We ran r2SCAN shifted to the HSE06 gap on Ga₄CaBaO₈ [Imm2] and found that its long-wavelength index of refraction is 1.78, its high-frequency dielectric constant is 3.16, its refractive index at 589 nm is 1.80, its long-wavelength birefringence is 0.030, its birefringence Δn at 589 nm is 0.031 and its Abbe number is 43. When Ag₅MgSr [I4̄m2] is calculated with PBEsol, the density of electronic states g(E) within roughly 0.2 eV on either side of the Fermi level is 0.395 states/eV per atom. In experiments on In4Te3 (Pnnm), the formation enthalpy is -235.5 kJ/mol (powder, 298.15 K, bomb calorimetry of the reaction with Te to InTe). When tetraindium tritelluride [Pnnm] is calculated with r²SCAN, the enthalpy of formation is -0.40 eV atom⁻¹. We ran r2SCAN+U+rVV10 shifted to the HSE06 gap on OsFe₂Br₈ [C2/m] and found that its long-wavelength index of refraction is 2.29, its high-frequency dielectric constant is 5.27, its refractive index at 589 nm is 2.63, its long-wavelength birefringence is 0.407, its birefringence Δn at 589 nm is 0.553 and its energy at which direct absorption first reaches 1 per micrometre is 1.49 eV. When TiSc₂N₃ [I4/mmm] is calculated with PBEsol+DMFT at 600 K, paramagnetic, the DFT+DMFT mass enhancement factor is 1.12, the Sommerfeld coefficient γ per formula unit from DMFT is 3.6 mJ/(mol K²), the DMFT instantaneous local magnetic moment is 1.374 μ_B, the long-time local moment from DMFT is 0.08 μ_B and the charge gap of the paramagnetic DMFT solution is 0.0 eV. When Magnéli phase V₆O₁₁ is calculated with HSE06, the computed direct band gap is 1.55 eV. We ran r2SCAN+rVV10 on CdHgSe₂ [P3m1] and found that its bulk-to-shear modulus ratio is 4.11, its longitudinal speed of sound is 3.22 km/s, its transverse acoustic velocity is 1.38 km/s, its Debye velocity is 1.56 km/s, its θ_D is 152 K and its minimum lattice thermal conductivity is 0.36 W/m·K. When Pt₆CrW [P4/mmm] is calculated with r²SCAN, the asymmetry parameter η of the W EFG tensor is 0.00, the electric field gradient (EFG) V_zz at chromium nuclei is -1.77 ×10²¹ V/m², the asymmetry parameter η of the Cr EFG tensor is 0.00, the Cr quadrupolar coupling constant C_Q (absolute value) is 6.42 MHz and the frequency of the uppermost Cr NQR line is 3.21 MHz. We ran r²SCAN on WMgHoLiN₄ [I4̄] and found that its maximum electromechanical coupling coefficient k_t² is 1.9 %, its largest d_33 over all crystal orientations is 6.0 pC/N, its maximum longitudinal piezoelectric constant e_33 is 0.56 C/m2, its maximum e31,f is 1.19 C/m2, its g_33,max is 54.6 mV m/N and its maximum piezoelectric energy-harvesting FOM (e31,f)²/(ε_0ε_r) is 15.3 GPa. We ran r2SCAN+rVV10 on Pb₂SrO₂Te [P2₁/m] and found that its electron effective mass along a direction 2° from [100] is 0.22 m_0, its electron m* (∥ b) is 1.5 m_0 and its electron effective mass in a direction tilted 2 degrees from the perpendicular to the ab plane is 1.8 m_0. When Ir₄HfLa₂Ge₃ [P4̄m2] is calculated with r²SCAN, the DOS at E_F with SOC is 0.41 per eV per atom. We ran r2SCAN+rVV10 on C₁₈H₃₀N₈NiO₁₀ [P1̄] and found that its shortest Ni–O bond length is 2.07 angstrom.